DFT results

| Crystal | Space group | Case | Method | Remark | V/N [Å^3/atom] | observed |
|---|---|---|---|---|---|---|
| LiBiCl6 | P312 | - | HSE06 hybrid DFT | - | 26.3 | - |
| orthorhombic potassium cyanide | Pmmn | - | HSE06 hybrid DFT | - | 23.1 | - |
| Ca(N3)2·2H2O | P2_1/c | - | r2SCAN+rVV10 | - | 9.8 | volume = 10.31 Å³/atom (diffraction) |
| Be3Hg5S6Se2 | P3m1 | - | DFT-LDA | - | 21.0 | - |
| Ti2Nb4C3P3 | C2/c | - | r2SCAN meta-GGA | - | 13.3 | - |
| Cd3FI2P | Pm | - | DFT (PBEsol) | - | 31.7 | - |
| La2SbTe | Imma | - | r2SCAN meta-GGA | - | 34.7 | - |
| cubic Hf3N4 | I-43d | -2.4% uniaxial strain along [111] | HSE06 hybrid DFT | - | 10.6 | unstrained Hf3N4 (I-43d): volume = 10.75 Å³/atom (diffraction) |
| PbTe (lead monotelluride) | P6_3/mmc | under biaxial strain of -1.2% in the (11-20) plane | LC-ωPBE+SOC | - | 33.6 | unstrained PbTe (Fm-3m): volume = 33.36 Å³/atom (120 K, diffraction) |
| Co3Sn4 | R-3m | - | PET-OMat-S (machine-learned potential) | - | 18.5 | - |
| CoCu2In2 | P3m1 | - | DFT (PBEsol) | - | 15.9 | - |
| MnAl2Te4 | I-42m | - | r2SCAN+rVV10 | - | 31.2 | - |
| AgGeLiO3 | Pnma | - | r2SCAN meta-GGA | - | 10.8 | - |
| Mn4HgSTe4 | R3m | - | HSE12 | not the ground state | 31.3 | - |
| MnNiTe2 | P2_1/c | - | r2SCAN+rVV10 | - | 22.6 | - |
| Ba2WO5 | Pnma | - | r2SCAN meta-GGA | - | 15.3 | - |
| Cu3MnO16P4 | Pm | - | r2SCAN+U | - | 10.7 | - |
| NiSbY2 | Pnma | - | r2SCAN meta-GGA | - | 24.2 | - |
| Ca2Cu2Sr | Cmc2_1 | - | r2SCAN+rVV10 | - | 29.3 | - |
| La2N2S | C2/m | - | r2SCAN meta-GGA | - | 19.1 | - |
| BiF12MgSb | P1 | - | rVV10 | - | 13.7 | - |
| Ir2Mg2Nb | Cmmm | - | r2SCAN meta-GGA | - | 17.6 | - |
| MgPb4SSe4 | I4/m | under biaxial strain of -0.5% in the (001) plane | DFT (PBEsol) | - | 26.1 | - |
| Ga2InN4Y | P3m1 | - | WC | - | 14.2 | - |
| AlPtRuTi | I-4m2 | - | PET-OMat-S (machine-learned potential) | - | 14.6 | - |
| PbF2 (plumbous fluoride) | Fm-3m | - | LAK | - | 17.9 | volume = 18.02 Å³/atom (diffraction) |
| Ta4Mo3 | C2/m | -0.5% biaxial strain in the (001) plane | SOGGA11 | - | 17.0 | - |
| Ti4Ge7TcF32 | Pm | - | r2SCAN+rVV10 | - | 14.4 | - |
| CuH2Hf2 | I4/mmm | - | r2SCAN meta-GGA | - | 11.9 | - |
| BiRu8SbY6 | P2/m | - | DFT (PBEsol) | - | 18.3 | - |
| BiSbSc2 | P6_3/mmc | pressurized to 1 GPa | r2SCAN+SOC | - | 26.1 | - |
| BaCuSi4O10 | P4/ncc | - | r2SCAN+U | - | 14.2 | volume = 13.98 Å³/atom (298 K, diffraction) |